r2SCAN gives LaYMgZn (P4mm) a magnetisation of 0.029 T and a spin polarisation at Fermi level of -34 %.

r2SCAN gives YNi2Al3 (Cmcm) a colour CIELAB (L*) of 73, a colour CIELAB (a*) of 1, a colour CIELAB (b*) of -1 and a colour CIELAB (C*) of 2.

r2SCAN gives melilite-type Y2Be2GeO7 an electron density of states mass of 0.55 m_e, an effective density of conduction states at 300 K of 1e+19 per cm³, a distance to the next conduction band of 0.68 eV, a hole mass of 5.5 m_e, a hole density of states mass of 11 m_e and an effective density of valence states at 300 K of 9e+20 per cm³.

r²SCAN+rVV10 with HSE06 band edges predicts that a film of In(101) on KCl(110) (rock salt structure) has an electron barrier of 2.44 eV.

r2SCAN gives Bi on 4H-SiC(0001) an interface energy of 1.84 J/m².

PBEsol gives Li2O (P42/mnm) a formation energy of -1.81 eV/atom. In the lab, Li2O (Fm-3m) shows a formation enthalpy of -598 kJ/mol (298 K, Kubaschewski thermochemical tables).

HSE06 gives Cs(NH3)NH2 (Pnma) a calculated band gap of 3.93 eV.

r2SCAN gives Ba2Mg3Si4 (C2/m) a plasma frequency of 1.44 eV, a rms Fermi velocity of 3.47 ×10⁵ m/s, a resistivity times mean free path of 89.0 ×10⁻¹⁶ Ω m², a lowest plasma frequency of 1.29 eV, a highest plasma frequency of 1.58 eV and a resistivity times mean free path along best axis of 78.1 ×10⁻¹⁶ Ω m².

r2SCAN gives CaPdAs (Pnma) an absorption of a small sphere in water (400 to 700 nm) of 13 μm²/μm³ and an absorption of a small sphere in water (700 to 1350 nm) of 16 μm²/μm³.

r2SCAN predicts that RbBa2TeO6 (P21/c) has a nearest neighbours (Te–O) of 1.92 Å, a nearest neighbours (Ba–O) of 2.67 Å and a nearest neighbours (Rb–O) of 2.72 Å.

r2SCAN gives a (101)-oriented Sr2MgRhO6 surface (I4/m) (terminated by half a plane of Mg over O) a moment within spheres of topmost atoms (Rh) of 1.13 μB.

r2SCAN gives LiSrP (P63/mmc) an electron density of states mass of 1.4 m_e, an effective density of conduction states at 300 K of 4.2e+19 per cm³, a distance to the next conduction band of 0.30 eV, a hole mass of 0.57 m_e, a hole density of states mass of 0.96 m_e and an effective density of valence states at 300 K of 2.3e+19 per cm³.

r²SCAN+D4 gives CsH2I (Pmmn) (remark: doubtful) a hole mass (harmonic mean over directions) of 1.781 m_e.

r²SCAN+D3(BJ) gives a Se_B center in Nb3B2 (P4/mbm) (1/12 substitution) a density of states within about 0.4 eV of the Fermi level of 0.289 states/eV per atom.

PET-MAD-S 1.6 (machine-learned potential) gives Ga3Al4P6Bi (R3m) a formation energy of -0.51 eV/atom.

PET-OMat-S (machine-learned potential) predicts that Zn3CdSTe3 (R3m) has a shear modulus (Hill average) of 19.93 GPa, a Young's modulus (Hill average) of 52.08 GPa, a highest zone-centre vibration of the computed cell of 238.0 cm⁻¹, an energy of mixing from Cd4STe3 and Zn4STe3 in the P-43m structure of 9.258 meV/atom, a Poisson's ratio (Hill average) of 0.307 and a longitudinal speed of sound in a polycrystal of 3.691 km/s.

r2SCAN gives Cs2RbAuF6 (Fm-3m) a volume of 21.2 Å³/atom.

HSE06 predicts that LiHCl2 (Cm) has a calculated band gap of 7.20 eV.

PET-OMat-S (machine-learned potential) predicts that In2AlBP4 (Amm2) has a volume of 20.8 Å³/atom.

PBEsol gives In2O3 (C2/m) a lowest optical phonon at the zone centre (negative if imaginary) of 43.88 cm⁻¹.

r²SCAN+U predicts that CsCeMo2O8 (P-3m1) has a magnetisation of 0.043 T.

r²SCAN0 predicts that Rb2Cu2TiS4 (P42/mcm) has a calculated band gap of 3.47 eV. Experiment gives it an optical gap of 2.19 eV (at an unstated temperature, from optical measurements).

r²SCAN+rVV10 gives NaBiMgBr6 (P-31c) a field gradient Vzz (Br) of -19.5 ×10²¹ V/m², a field gradient's asymmetry (Br) of 0.83, a quadrupole coupling size (Br) of 146 MHz and a highest NQR line (Br) of 80.9 MHz.

HSE06 predicts that C14H9Cu2N5S2 (P21) has a calculated band gap of 2.37 eV.